Simulation summary

r2SCAN+rVV10 run on C14H11CdClN4S in P-1 finished: distance to the next valence band = 0.01 eV
r²SCAN run on Hf5GaSn3 in P63/mcm finished: volume = 20.6 Å³ per atom
r²SCAN run on CaSn4 in Cmcm finished: unscreened plasma energy of free electrons = 5.79 eV, least unscreened plasma energy over polarisations = 5.00 eV, lowest plasmon = 13.11 eV, plasmonic quality −ε1/ε2 at 633 nm = 1.1, sunlight absorbed by an opaque piece = 22 %, daylight through a 10 nm film = 19 %
r²SCAN run on Ba3Zn2In4 in C2/m finished: volume = 31.3 Å³ per atom
r2SCAN + SOC run on Zr2Al4C5 in R-3m, CB electrons (remark: The undoped crystal's own electrons and holes change the coefficient by 10 μV/K or more up to 10²¹ per cm³ at 300 K, up to 10²¹ at 600 K and up to 10²¹ at 900 K, and the second set's often at heavier doping and lower temperature too. Those values hang on the overlap, and on giving electrons and holes the same relaxation time. r2SCAN can close a real gap. HSE06 gives these bands no gap) finished: highest power factor over relaxation time (300 K) = 0.16 ×10¹⁰ W/(m K² s), highest power factor over relaxation time (600 K) = 0.60 ×10¹⁰ W/(m K² s), highest power factor over relaxation time (900 K) = 1.4 ×10¹⁰ W/(m K² s)
LDA run on (0 1 0)-oriented Bi3InS6 surface in P21/m, 4.0 Å film (remark: doubtful: it includes the strain energy of another functional's geometry) finished: surface energy = 0.46 J/m²
r2SCAN+rVV10 shifted to the HSE06 gap run on In2ThBr6 in C2/c finished: refractive index at long wavelengths = 2.22, electronic permittivity = 4.93, refractive index at 589 nm = 2.33, birefringence at long wavelengths = 0.048, birefringence at 589 nm = 0.057, Abbe number = 14
r2SCAN+U run on Zn2CrF6 in P21/c finished: Curie temperature = 1.5 K, mean field temperature = 1.9 K, Curie Weiss temperature = 1.9 K, magnon bandwidth = 0.34 meV, spin wave stiffness = 1.2 meV Å², exchange stiffness = 0.02 pJ/m
r2SCAN+rVV10 run on Ag3SbSe2S2 in C2 finished: shear modulus = 11.9 GPa, Young's modulus = 32.5 GPa, Poisson ratio = 0.36, density = 5.70 g/cm³, hydrostatic bulk modulus = 37.3 GPa, universal anisotropy index = 1.6
HSE run on LiIrS2 in R-3m finished: energy of formation = -0.85 eV per atom
r²SCAN run on CdGeO3 (cadmium metagermanate) in C2/c finished: volume = 13.0 Å³ per atom [observed: volume 13.41 Å³/atom (diffraction)]
r²SCAN run on Ag2HgSiO4 in Fmm2 finished: field gradient Vzz (Ag) = 7.37 ×10²¹ V/m², field gradient's asymmetry (Ag) = 0.90, field gradient Vzz (Si) = 1.48 ×10²¹ V/m², field gradient's asymmetry (Si) = 0.85